| crystal | symmetry | case | method | atomic volume [A^3/atom] | measured |
|---|---|---|---|---|---|
| K2Re3Se6 | C2/c | - | r2SCAN meta-GGA | 24.8 | - |
| BaMgAl2Ga | F222 | - | HSE06 hybrid DFT | 24.7 | - |
| ordered Mg0.75Zn0.25O | Cmmm | +2.4% equibiaxial strain in (001) | PET-MAD-S 1.6 (machine-learned potential) | 9.7 | - |
| Hf2Rh9Sn | P4/mmm | - | r2SCAN meta-GGA | 15.1 | - |
| Cd3Hg2STe4 | R3m | - | Stillinger-Weber (force field) | 31.9 | - |
| TiS | P-6m2 | +1.6% biaxial strain in the (11-20) plane | PET-OMAD-S (machine-learned potential) | 14.6 | unstrained TiS (R-3m): volume 14.86 Å³/atom (diffraction) |
| WGe2 | I4/mmm | +2.4% equibiaxial strain in (110) | r2SCAN meta-GGA | 15.7 | - |
| GeSiTe3 | R3m | - | r²SCAN+rVV10 | 27.5 | - |
| SrSn2Se5 | C2/c | - | r2SCAN meta-GGA | 28.9 | - |
| Rb2ScSbTe4 | P2/m | - | HSE06 hybrid DFT | 35.8 | - |
| RbSrScCl6 | P-31c | - | r²SCAN+rVV10 | 32.1 | - |
| PrMn6Sn6 | Immm | - | r2SCAN meta-GGA | 20.1 | - |
| Sc6AgIn3 | P21/m | - | r2SCAN meta-GGA | 22.4 | - |
| Hf4Pt4Zn3Cd | P-1 | +2.4% equibiaxial strain in (010) | DFT (PBEsol) | 17.6 | - |
| Sc4CoNi2 | R-3m | - | r2SCAN meta-GGA | 17.4 | - |
| InSnSb | P63mc | under uniaxial strain of -2.4% in the [0001] direction | PET-OMAD-S (machine-learned potential) | 28.8 | - |
| Sr2Ir3AuGa4 | P-4m2 | - | r2SCAN meta-GGA | 19.4 | - |
| BaSnN | P42/mmc | - | DFT (PBEsol) | 23.8 | - |
| FrLiHgPo2 | Cmme | - | r²SCAN+rVV10 | 38.6 | - |
| Ag2HgCl4 | I-4 | - | r²SCAN+rVV10 | 23.9 | - |
| Mg2PbHg4Se7 | R3m | under 2 GPa pressure | HSE06 hybrid DFT | 28.7 | - |
| DyScSe3 | Pnma | - | r²SCAN+rVV10 | 23.9 | - |
| Zr2InN | P63/mmc | +1.5% uniaxial strain along [0001] | PET-OMat-S (machine-learned potential) | 17.8 | - |
| V2CSn MAX phase | P63/mmc | - | HSE06 hybrid DFT | 13.3 | - |